* IrRu₇ (Fm-3m, No. 225): optB88-vdW theoretical VBM–CBM gap 0.00 eV
* BaSrMgCl₆ (P-31c, No. 163): r2SCAN+rVV10 E_form -2.65 eV atom⁻¹
* C12H10Mn2N4O10 (P21/c): r2SCAN+rVV10 E_form -0.69 eV atom⁻¹
* Ba₂TaO₄ (I4/mmm, No. 139): DFT (r2SCAN) 5d-projected local density of states at the Fermi level per eV per barium atom 0.35, 5d-projected local density of states at the Fermi level per eV per tantalum atom 1.04, 2p-projected local density of states at the Fermi level per eV per oxygen atom 0.053
* Y₂RuZn₆ (P-3m1, No. 164): DFT (r2SCAN) product of resistivity and electron mean free path along the least favourable axis 17.9 ×10⁻¹⁶ Ω m²
* Ba₂MgSeO₆ (Fm-3m, No. 225), positive charge carriers (holes): r2SCAN + spin-orbit coupling thermopower at 600 K for a doping level of 1e+18 cm⁻³ 822 uV/K, thermopower at 600 K for a doping level of 1e+19 cm⁻³ 623 uV/K, thermopower at 600 K for a doping level of 1e+20 cm⁻³ 425 uV/K, thermopower at 600 K for a doping level of 1e+21 cm⁻³ 228 uV/K
* Na₄Mn₂O₅ (Fddd, No. 70): DFT (r2SCAN) antiferromagnetic transition temperature 152 K, magnetic ordering temperature in the mean-field approximation 487 K, θ_CW -459 K, magnon band width 67 meV, maximum magnon velocity v_max 25 km/s, smallest spin wave velocity 1.6 km/s
* Sc₄Sb₃Se (Cmmm, No. 65): PBEsol + spin-orbit coupling temperature coefficient of resistivity at room temperature 0.37 % per K, ρ(77 K) 3.1 μΩ-cm, 8 nm wire resistivity at room temperature along the best of three axes 37 μΩ-cm, current-weighted carrier mean free path ℓ (300 K) 11 nm, Drude relaxation time at room temperature 17 fs, electronic thermal conductivity κ_e at room temperature estimated using the Wiedemann-Franz law 33 W/mK
* NbVO₂(AsO₄)₂ (P4/n, No. 85): r2SCAN+D4 shear modulus μ 48 GPa, modulus of elasticity 111 GPa
* AlSb/In₀.₁₂₅Al₀.₈₇₅As₀.₃₇₅Sb₀.₆₂₅, pseudomorphic on InAs(110): HSE06 + spin-orbit coupling conduction band step from AlSb to In₀.₁₂₅Al₀.₈₇₅As₀.₃₇₅Sb₀.₆₂₅ -0.016 eV, valence band step from In₀.₁₂₅Al₀.₈₇₅As₀.₃₇₅Sb₀.₆₂₅ to AlSb 0.169 eV, theoretical band gap E_g of AlSb 1.362 eV, theoretical band gap E_g of In₀.₁₂₅Al₀.₈₇₅As₀.₃₇₅Sb₀.₆₂₅ 1.515 eV
* Co5GaAl4 (P4/mmm): DFT (r2SCAN) shear modulus μ 129 GPa, modulus of elasticity 311 GPa, Poisson's ratio 0.21, density 6.85 g cm⁻³, modulus of hydrostatic compression 176 GPa, A^U 0.22
* Cu2HgGeSe2S2 (C2): HSE06 + spin-orbit coupling largest principal hole effective mass 1.7 m_e, m_dh* 0.65 m_e, valence band effective density of states N_v at room temperature 1.3e+19 per cm³
* B2 ScAg: DFT (r2SCAN) per-axis rms displacement of Sc atoms from equilibrium at 298 K 0.098 Å, per-axis rms displacement of Ag atoms from equilibrium at 298 K 0.127 Å
* VCuAl2 (P4/mmm), on the lattice of VPtAl2: DFT (r2SCAN) mean NN distance 2.675 Å, mean Cu-site bond distance (CN = 12) 2.722 Å
* zinc perrhenate (P-3m1, No. 164): optB86b-vdW density 5.34 g cm⁻³, ΔE vs. competing phases -77 meV per atom; vs measured: ZnRe2O8 (phase not stated): density 5.46 g/cm³
* Zr₂RuPtBi₂ (I-42d, No. 122), temperature: 600 K: DFT (r2SCAN) phonon frequency at which cumulative κ_lat reaches 50% of the total 47 cm-1, phonon frequency at which cumulative κ_lat reaches 90% of the total 91 cm-1
* lithium iron(III) phosphate (P2₁/c, No. 14): r2SCAN+U shifted to the HSE06 gap direct absorption edge (α = 1 μm⁻¹) 4.00 eV, theoretical absorption onset relative to the band gap 0.04 eV, direct absorption edge (α = 10 μm⁻¹) 4.24 eV, absorption coefficient at 589 nm from direct transitions 0.00 per μm, photovoltaic efficiency limit of a 0.5 μm film from direct optical transitions 0.0 %
* alpha-mercury sulfide, under biaxial strain of +1.5% in the (11-20) plane: HSE06+D3 volume 26.0 Å3/atom; vs measured: unstrained HgS (P3221): volume 23.55 Å³/atom (diffraction)
* amorphous Ge₃₆As₂₀Se₂₅Te₁₉: r2SCAN+rVV10 (remark: a learned potential made the glass) density 4.89 g cm⁻³
* Ge(TeO₃)₂ (P2₁/c, No. 14), O vacancy, site multiplicity 4, Wyckoff letter e, coordinates 0.19 0.09 0.24: r2SCAN with HSE06 band edges (remark: further charges may be stable) zero-phonon energy for electron capture at a centre of charge +1 2.98 eV, reorganization energy for electron capture by the q = +1 defect 0.99 eV, average phonon energy ⟨ħω⟩ for electron trapping at a defect of charge +1 48 meV, lower-bound estimate of the Huang–Rhys parameter S for electron trapping in charge state +1 20.3, classical energy barrier to non-radiative electron capture by the defect in charge state +1 1.01 eV, emission peak energy for radiative electron capture in charge state +1 1.99 eV
* C₁₄H₁₄MnN₂O₅S₂ (C2/c, No. 15): r2SCAN+rVV10 volume 10.0 Å3/atom
* Ta₃SbS₈ (P6₃mc, No. 186): DFT (r2SCAN) volume 22.5 Å3/atom
* AgFeOSe (P4/nmm, No. 129): DFT (r2SCAN) maximum integrated spin magnetization within an atomic sphere 3.59 μ_B
* Fe2(C2O4)(HPO4)2·2H2O (P-1): hybrid DFT (HSE06) theoretical smallest valence-to-conduction band separation at the same k-point 4.16 eV
* Ca₂CoNi₃As₄ (P-4m2, No. 115): DFT (r2SCAN) principal component of the electric field gradient at the calcium site 0.43 ×10²¹ V/m², Ca quadrupolar asymmetry parameter η_Q 0.37, absolute value of eQV_zz/h at the calcium nucleus 0.423 MHz, highest Ca NQR frequency 0.089 MHz, principal component of the electric field gradient at the cobalt site -4.69 ×10²¹ V/m², Co quadrupolar asymmetry parameter η_Q 0.00
* BaPdPtGa2 (I-4m2): DFT (r2SCAN) unscreened Drude plasma frequency ħω_p 5.01 eV, lowest of the three principal unscreened plasma energies 4.37 eV, ħω of the lowest plasmon 11.62 eV, Q_LSP (−ε′/ε″) at 633 nm 0.81, percentage of solar radiation absorbed by an opaque slab 36 %, visible light transmission (VLT) through a 10 nm film 46 %
* Li₄GeSe₄ (Cmcm, No. 63): DFT (r2SCAN) theoretical smallest valence-to-conduction band separation at the same k-point 1.95 eV
* LuCuS₂ (Pnma, No. 62): DFT (r2SCAN) Lu a-axis RMS displacement at 298 K 0.087 Å, u_rms(Lu) along b at 298 K 0.082 Å, Lu c-axis RMS displacement at 298 K 0.091 Å, Cu a-axis RMS displacement at 298 K 0.133 Å, u_rms(Cu) along b at 298 K 0.139 Å, Cu c-axis RMS displacement at 298 K 0.115 Å
* Ba₃CaPdO₆ (R-3c, No. 167): DFT (r2SCAN) electron effective mass m_n* (density of states) 8.6 m_e, conduction-band effective DOS at room temperature 6.3e+20 per cm³, energy separation to the next conduction band 0.00 eV, hole effective mass 2.5 m_e, m_dh* 2.4 m_e, valence band effective density of states N_v at room temperature 9.4e+19 per cm³
* CaLaAuCu (Amm2, No. 38): DFT (r2SCAN) density 7.159 g cm⁻³, mean NN distance 2.907 Å, cell length a 4.669 Å, length of lattice vector b 4.068 Å, cell length c 10.73 Å, mean Au-site bond distance (CN = 9) 3.052 Å
* strontium zirconate (Pnma, No. 62), Al replacing Zr: r2SCAN with HSE06 band edges (remark: further charges may be stable) E(+2/0) - E_VBM 0.93 eV, E_CBM - E(+2/0) 4.38 eV, acceptor ionization energy (0/-1) 1.14 eV, E_CBM - E(0/-1) 4.18 eV
* Sc₃PdAuIn₃ (P-6, No. 174): DFT (r2SCAN) absolute value of eQV_zz/h at the palladium nucleus 128 MHz, highest Pd NQR frequency 38.5 MHz, principal component of the electric field gradient at the indium site -9.84 ×10²¹ V/m², In quadrupolar asymmetry parameter η_Q 0.32, absolute value of eQV_zz/h at the indium nucleus 184 MHz, highest In NQR frequency 30.4 MHz